Simulation summary

tetragonal Ti5IrZn2 (I4/mmm, no. 139) by r2SCAN → energy above hull 40 meV/atom, cohesive energy 4.58 eV/atom, states at Fermi level 0.62 per eV per atom, unenhanced Sommerfeld coefficient 11.60 mJ/(mol K²), density 7.53 g/cm³, formation energy with spin-orbit coupling -0.401 eV/atom
tetragonal Ti4FeIr5 (P4/mmm, no. 123) by r2SCAN → energy above hull 86 meV/atom, cohesive energy 6.66 eV/atom, states at Fermi level 0.78 per eV per atom, unenhanced Sommerfeld coefficient 18.3 mJ/(mol K²), density 13.7 g/cm³, formation energy with spin-orbit coupling -0.750 eV/atom
trigonal NiTi (P31m, no. 157) by PBEsol+DMFT → electronic heat capacity coefficient γ 7.596 mJ/(mol K²)
orthorhombic LaPdAl (Pnma, no. 62), same cell size and shape as GdPdAl by PBEsol+DMFT → electronic heat capacity coefficient γ 2.802 mJ/(mol K²)
Ag2HgSiTe2Se2 (C2) by r²SCAN+rVV10 → isochoric heat capacity (50 K) 98.4 J/(mol K), isochoric heat capacity (100 K) 148.0 J/(mol K), isochoric heat capacity (200 K) 180.0 J/(mol K), isochoric heat capacity (298 K) 189.6 J/(mol K), isochoric heat capacity (600 K) 196.8 J/(mol K), isochoric heat capacity (1000 K) 198.4 J/(mol K)
LaCo (P63/mmc), +1% biaxial strain in the (0001) plane, other dimensions held by PBEsol+DMFT → electronic heat capacity coefficient γ 17.356 mJ/(mol K²)
tetragonal Ca2FeIr3Ge4 (P-4m2, no. 115) by r2SCAN → energy above hull 87 meV/atom, cohesive energy 5.13 eV/atom, states at Fermi level 0.51 per eV per atom, unenhanced Sommerfeld coefficient 12.0 mJ/(mol K²), density 9.33 g/cm³, formation energy with spin-orbit coupling -0.544 eV/atom
tetragonal MgTiCu4In2 (P4/mmm, no. 123) by r2SCAN → energy above hull 35 meV/atom, cohesive energy 3.47 eV/atom, states at Fermi level 0.20 per eV per atom, unenhanced Sommerfeld coefficient 3.68 mJ/(mol K²), density 7.54 g/cm³
Ga2Al3 (R-3m) by r2SCAN → energy above hull 73 meV/atom, cohesive energy 3.22 eV/atom, states at Fermi level 0.40 per eV per atom, unenhanced Sommerfeld coefficient 4.70 mJ/(mol K²), density 4.46 g/cm³
tetragonal BaPt3In4 (P4/mmm, no. 123) by r2SCAN → energy above hull 21 meV/atom, cohesive energy 4.30 eV/atom, states at Fermi level 0.48 per eV per atom, unenhanced Sommerfeld coefficient 9.04 mJ/(mol K²), density 10.48 g/cm³, formation energy with spin-orbit coupling -0.693 eV/atom
CoNi4 (R-3m) by r2SCAN → vibrational entropy (50 K) 5.5 J/(mol K), vibrational entropy (100 K) 32.5 J/(mol K), vibrational entropy (200 K) 91.5 J/(mol K), vibrational entropy (298 K) 135.5 J/(mol K), vibrational entropy (600 K) 218.5 J/(mol K), vibrational entropy (1000 K) 281.5 J/(mol K)
SrCaAu4 (Immm) by r2SCAN → energy above hull 15 meV/atom, cohesive energy 3.69 eV/atom, states at Fermi level 0.29 per eV per atom, unenhanced Sommerfeld coefficient 4.14 mJ/(mol K²), density 10.55 g/cm³, formation energy with spin-orbit coupling -0.755 eV/atom
tetragonal CoNiZn2 (P4/mmm, no. 123) by PBEsol+DMFT → electronic heat capacity coefficient γ 21.080 mJ/(mol K²)
hexagonal Zr2GaN (P63/mmc, no. 194), element: Ga by r²SCAN, harmonic → ratio of the lowest phonon gap's upper edge to its lower (1 if there is no gap) by r2SCAN 1.66, zero-point energy by r2SCAN 46.4 meV per atom, vibrational entropy at 298 K by r2SCAN 106.8 J/(mol K), mean frequency of Ga's vibrations by r2SCAN 130 cm⁻¹, mean force constant of Ga by r2SCAN 85 N/m, root-mean-square displacement of Ga along one axis at 0 K by r2SCAN 0.0477 Å
rhombohedral La2MgNi16 (R3m, no. 160) by r2SCAN → energy above hull 30 meV/atom, cohesive energy 4.57 eV/atom, states at Fermi level 1.03 per eV per atom, unenhanced Sommerfeld coefficient 46.2 mJ/(mol K²), density 8.36 g/cm³
cubic KAg7Br12 (Im-3, no. 204) by r²SCAN+rVV10 → energy above hull 16 meV/atom, cohesive energy 2.56 eV/atom, states at Fermi level 0.81 per eV per atom, unenhanced Sommerfeld coefficient 38.4 mJ/(mol K²), density 5.46 g/cm³
cubic Ti3TaO (Pm-3m, no. 221) by PBEsol+DMFT → electronic heat capacity coefficient γ 7.125 mJ/(mol K²)
monoclinic TlPb2Cl5 (P21/c, no. 14) by r²SCAN+rVV10 → isochoric heat capacity (50 K) 105.6 J/(mol K), isochoric heat capacity (100 K) 160.8 J/(mol K), isochoric heat capacity (200 K) 188.0 J/(mol K), isochoric heat capacity (298 K) 194.4 J/(mol K), isochoric heat capacity (600 K) 198.4 J/(mol K), isochoric heat capacity (1000 K) 199.2 J/(mol K)
orthorhombic GdCoGa2 (Cmmm, no. 65) by r2SCAN → isochoric heat capacity (50 K) 35.2 J/(mol K), isochoric heat capacity (100 K) 68.8 J/(mol K), isochoric heat capacity (200 K) 89.6 J/(mol K), isochoric heat capacity (298 K) 94.8 J/(mol K), isochoric heat capacity (600 K) 98.4 J/(mol K), isochoric heat capacity (1000 K) 99.2 J/(mol K)
rhombohedral TiAg2Al4 (R-3m, no. 166) by PBEsol+DMFT → electronic heat capacity coefficient γ 7.196 mJ/(mol K²)
monoclinic Ba3In4Ge2 (C2/m, no. 12) by r2SCAN → energy above hull 35 meV/atom, cohesive energy 3.22 eV/atom, states at Fermi level 0.35 per eV per atom, unenhanced Sommerfeld coefficient 7.47 mJ/(mol K²), density 5.69 g/cm³
rhombohedral Ag3Mn3TiS8 (R-3m, no. 166) by r2SCAN → isochoric heat capacity (50 K) 120 J/(mol K), isochoric heat capacity (100 K) 236 J/(mol K), isochoric heat capacity (200 K) 326 J/(mol K), isochoric heat capacity (298 K) 351 J/(mol K), isochoric heat capacity (600 K) 368 J/(mol K), isochoric heat capacity (1000 K) 372 J/(mol K)
NbPtSe2Te2 (P-3m1) by PBEsol+DMFT → electronic heat capacity coefficient γ 8.364 mJ/(mol K²)
Ba2Mg12Al7 (P-3) by r2SCAN → energy above hull 99 meV/atom, cohesive energy 2.39 eV/atom, states at Fermi level 0.46 per eV per atom, unenhanced Sommerfeld coefficient 22.9 mJ/(mol K²), density 2.41 g/cm³
tetragonal KHF2 by r2SCAN → vibrational entropy (50 K) 10.0 J/(mol K), vibrational entropy (100 K) 34.8 J/(mol K), vibrational entropy (200 K) 73.6 J/(mol K), vibrational entropy (298 K) 100.0 J/(mol K), vibrational entropy (600 K) 154.0 J/(mol K), vibrational entropy (1000 K) 199.2 J/(mol K) [experiment: standard entropy 104.3 J/(mol K) (298.15 K, evaluated compilation)]
orthorhombic Sr2Pd3Bi3 (Immm, no. 71) by r²SCAN+rVV10 → energy above hull 50 meV/atom, cohesive energy 3.77 eV/atom, states at Fermi level 0.30 per eV per atom, unenhanced Sommerfeld coefficient 5.68 mJ/(mol K²), density 8.74 g/cm³, formation energy with spin-orbit coupling -0.625 eV/atom
monoclinic FeCo4Ni2 (Cm, no. 8) by PBEsol+DMFT → electronic heat capacity coefficient γ 98.56 mJ/(mol K²)
tetragonal BaMg2Ga (P4/nmm, no. 129) by r2SCAN → energy above hull 73 meV/atom, cohesive energy 2.29 eV/atom, states at Fermi level 0.55 per eV per atom, unenhanced Sommerfeld coefficient 5.20 mJ/(mol K²), density 3.56 g/cm³
Sr2FeH6 (Fm-3m) by r2SCAN → vibrational entropy (50 K) 9.9 J/(mol K), vibrational entropy (100 K) 36.9 J/(mol K), vibrational entropy (200 K) 81.0 J/(mol K), vibrational entropy (298 K) 117.9 J/(mol K), vibrational entropy (600 K) 210.6 J/(mol K), vibrational entropy (1000 K) 303.3 J/(mol K)
orthorhombic ordered Ba0.75Ca0.25 (Immm, no. 71) by r2SCAN → energy above hull 1 meV/atom, cohesive energy 2.05 eV/atom, states at Fermi level 0.55 per eV per atom, unenhanced Sommerfeld coefficient 1.30 mJ/(mol K²), density 3.12 g/cm³
amorphous tungsten lead tellurium oxide (Pb/(W+Pb+Te) = 0.36, Te/(W+Pb+Te) = 0.24) by r²SCAN+rVV10 (remark: a learned potential made the glass) → vibrational entropy at 300 K 3.16 k_B per atom, zero-point energy 63.0 meV/atom
orthorhombic VB4O7 (Cmcm, no. 63) by r²SCAN+U → isochoric heat capacity (50 K) 6 J/(mol K), isochoric heat capacity (100 K) 31 J/(mol K), isochoric heat capacity (200 K) 94 J/(mol K), isochoric heat capacity (298 K) 149 J/(mol K), isochoric heat capacity (600 K) 239 J/(mol K), isochoric heat capacity (1000 K) 275 J/(mol K)